Within DFT-r2SCAN, orthorhombic AlNiMgSc (Cmc2_1) is found to have a magnetization M of 0.00 μB per atom.

Within phonons alone in r2SCAN, at 300 K, B2 TcTi is found to have an electron MFP at 300 K from r²SCAN of 8.0 nm.

hexagonal Rh6NaSi3B (P-6m2) was studied in DFT-r2SCAN, where its ΔEf equals -0.56 eV per atom.

AuCu3-type In3Y (Pm-3m) (biaxial ε∥ = +1%, (001) plane) was studied in PET-MAD-S 1.6 (machine-learned potential), where its volume per atom equals 24.8 Å³ per atom. In the lab, unstrained In3Y (Pm-3m) shows a volume of 24.33 Å³/atom (diffraction).

trigonal Al2O3 (P-3m1) was studied in r2SCAN+rVV10, where its ΔEf equals -3.13 eV per atom. When Al2O3 (corundum (α), R-3c) is measured, the formation enthalpy is -399.09 kcal/mol (298 K).

Within DFT-r2SCAN, GaVO4 (I-4) is found to have a volume per atom of 19.5 Å³ per atom.

α-NbO2 (I4_1/a) was studied in r2SCAN, of the electrons alone, at long wavelengths, where its RI equals 3.119 and its linear birefringence equals 0.035.

monoclinic ordered Zn0.5Cd0.5Se (Cm) was studied in DFT-PBEsol, where its average distance d_avg from Cd to the 4 nearest atoms equals 2.618 Å and its average distance d_avg from Zn to the 4 nearest atoms equals 2.467 Å.

Within DFT-PBE, tetragonal GaIn2Mg (P4/nmm) is found to have a magnetization M of 0.00 μB per atom.

orthorhombic LiH2AsO4 (Ama2) was studied in r2SCAN+rVV10, where its ΔEf equals -1.46 eV per atom.

Within rev-vdW-DF2, BN (Fmm2) (-0.5% biaxial strain in the (010) plane) is found to have a volume per atom of 8.9 Å³ per atom. Experimentally, unstrained BN (F-43m) has a volume of 5.91 Å³/atom (diffraction).

rhombohedral BeLiSb (R3m) was studied in r2SCAN+rVV10, without spin-orbit coupling, where its electron effective mass m* equals 0.39 m_e.

Within PET-OMAD-S (machine-learned potential), CuPt-ordered In0.5Ga0.5P is found to have a ΔEf of -0.27 eV per atom.

Within r2SCAN+rVV10, monoclinic Sr2Tl4CsI9 (Cm) is found to have a ΔEf of -1.30 eV per atom.

Within DFT-PBEsol, a 2D form of ordered Al0.25Ga0.75Te0.5Se0.25S0.25 is found to have a mixing enthalpy ΔH_mix with respect to Ga4Te2SeS and Al4Te2SeS in the same 2D structure of -3.695 meV/atom.

hexagonal AgI (P6_3/mmc) was studied in r2SCAN+rVV10, where its volumetric mass density equals 6.90 g/cm³ and its cohesive energy equals 2.56 eV per atom. Experiment gives AgI (iodyrite, P63mc) a density of 5.7 g/cm³ (calculated from X-ray cell). Experiment gives AgI (phase not stated) a cohesive energy of 453.23 kJ/mol, or 2.3487 eV per atom (enthalpy of atomisation at 298 K).

rhombohedral FeCa4O5 (R-3m) was studied in r2SCAN+U+rVV10, where its ΔEf equals -2.91 eV per atom.

Within r2SCAN+rVV10, rhombohedral CrYN2 (R-3m) is found to have a largest site-resolved magnetic moment of 2.40 Bohr magnetons, a magnetic polarization J of 0.00 T and an energetic preference for ferromagnetism over the lowest-lying alternative ordering of -88 meV per magnetic atom.

HgBrCl (P212121) was studied in DFT-HSE06, where its calculated band gap equals 3.44 eV.

LaMnAl (P4/nmm) was studied in DFT-r2SCAN, where its magnetization M equals 0.00 μB per atom.

Within r2SCAN+U, BaCoO3 (Pbcm) is found to have a volumetric mass density of 5.31 g/cm³ and an energy above the lowest-energy combination of other phases of 124 meV/atom. In experiments on BaCoO3 (BaNiO3 type, P63/mmc), the density is 6.1 g/cm³.

Within r2SCAN+rVV10, BiSbSTe2 (R3m) is found to have a lowest Γ-point phonon frequency excluding acoustic modes (imaginary reported as negative) of 38.51 cm-1.

ScInN2 (P3m1) (-3% biaxial strain in the (0001) plane) was studied in revPBE+D3(BJ)-ATM, where its static k value equals 12.2.

LiBa2Pt3 (R-3m) was studied in rev-vdW-DF2, where its volume per atom equals 21.2 Å³ per atom.

monoclinic FeBrCl2 (C2/m) was studied in r2SCAN+rVV10, where its volumetric mass density equals 3.52 g/cm³, its energy above the lowest-energy combination of other phases equals 0 meV/atom and its cohesive energy equals 3.25 eV per atom.

Within MACE-MPA-0 (machine-learned potential), rock-salt NbC (biaxial ε∥ = +1%, (001) plane) is found to have a volume per atom of 11.6 Å³ per atom. When unstrained NbC (Fm-3m) is measured, the volume is 11.16 Å³/atom (diffraction).

Within DFT-HSE06, cubic PbCa3F8 (Pm-3m) is found to have a static k value of 11.1.

cubic ZnAg (Fd-3m) was studied in DFT-PBEsol, where its calculated band gap equals 0.00 eV. Experimentally, ZnAg (phase not stated) has a band gap of 0 eV (metallic, no gap).

KNiFeF6 (R-3m) was studied in r2SCAN+U, where its volumetric mass density equals 3.61 g/cm³.

Within WC, tetragonal B4PAsSb2 (I-42m) is found to have a directionally averaged hole effective mass (harmonic mean) of 0.236 m_e.

Within DFT-r2SCAN, δ-Y2Si2O7 (Pnma) is found to have a volumetric mass density of 4.09 g/cm³ and a cohesive energy of 6.91 eV per atom. When Y2Si2O7 (keiviite, monoclinic, thortveitite group, C2/m) is measured, the density is 4.05 g/cm³.

Th2TiGeO8 (I-4m2) was studied in DFT-r2SCAN, where its calculated band gap equals 4.60 eV.